| compound | space group | system | functional | result | measured |
|---|---|---|---|---|---|
| Ti2TaIr3 | Pmma | - | r2SCAN | quadrupole coupling size (Ta) 471 MHz; highest NQR line (Ta) 99.4 MHz | - |
| ordered Y2S2.5Te0.5 | C2/m | in the Bi4S5Te lattice | HSE06 | computed smallest direct gap 1.321 eV | - |
| monoclinic MnSb2S4 | - | - | r2SCAN+rVV10 | bulk modulus 29 GPa | - |
| C17H20O | Cc | - | r2SCAN+rVV10 | elastic constant (C11) 24.1 GPa; elastic constant (C12) 10.0 GPa; elastic constant (C13) 5.5 GPa; elastic constant (C22) 15.4 GPa; elastic constant (C23) 8.3 GPa; elastic constant (C33) 14.5 GPa | - |
| CsAsSe2 | P21/c | - | r2SCAN+rVV10 | mean Bader basin volume (Cs) 37.9 Å³; mean Bader basin volume (As) 22.7 Å³; mean Bader basin volume (Se) 36.6 Å³ | - |
| InAl2SbAs2 | P3m1 | - | r2SCAN | hole mass (harmonic mean over directions) 0.184 m_e; shear modulus (Hill average) 34.44 GPa; Young's modulus (Hill average) 87.13 GPa; elastic constant C11 113.1 GPa; elastic constant C12 38.23 GPa | - |
| Ba2OI2 | Ibam | - | r2SCAN+rVV10 and r2SCAN | electron Frohlich coupling 2.81; electron polaron binding 72 meV; electron polaron mass 0.94 m_e; mean longitudinal polar phonon 25 meV | - |
| ordered CuAlS1.5Te0.5 | C2 | (100) biaxial strain, ε = +1.5% | LDA | computed smallest direct gap 1.256 eV | - |
| rock-salt AgCl | Fm-3m | -0.8% uniaxial strain along [111] | r2SCAN | lowest optical phonon at the zone centre (negative if imaginary) 113.6 cm⁻¹; mean electronic relative permittivity 4.527; long-wavelength refractive index (mean over directions) 2.128; birefringence (extraordinary less ordinary index) -0.008 | unstrained AgCl (NaCl type, Fm-3m): electronic permittivity = 4 (infrared reflectivity oscillator fit); unstrained AgCl (chlorargyrite, Fm-3m): refractive index = 2.071 (at 589 nm) |
| RhPt3Zn4 | P4/mmm | - | r2SCAN | states at the Fermi level 0.19 per eV per atom | - |
| ErInF6 | Fm-3m | - | r2SCAN+rVV10 | volume 18.6 Å³ per atom | - |
| MgGeO3 | R32 | - | r2SCAN | volume 9.6 Å³ per atom | MgGeO3 (C2/c): volume = 10.88 Å³/atom (293 K, diffraction) |
| FrAuUSe3 | Cmcm | - | r2SCAN+rVV10 | sizes of spin moments (with spin-orbit coupling, U) 1.93 μB; net spin moment (with spin-orbit coupling) 1.89 μB per formula unit | - |
| Bi2OS2 | P4/nmm | - | MACE-MPA-0+D3(BJ) (machine-learned potential) | volume 21.5 Å³ per atom | - |
| Ta2Nb4W | P-1 | - | r2SCAN | computed band gap 0.00 eV | - |
| SrRu2Ge3 | Cmcm | - | r2SCAN | permittivity at 633 nm (ε1) -2.1; permittivity at 633 nm (ε2) 13 | - |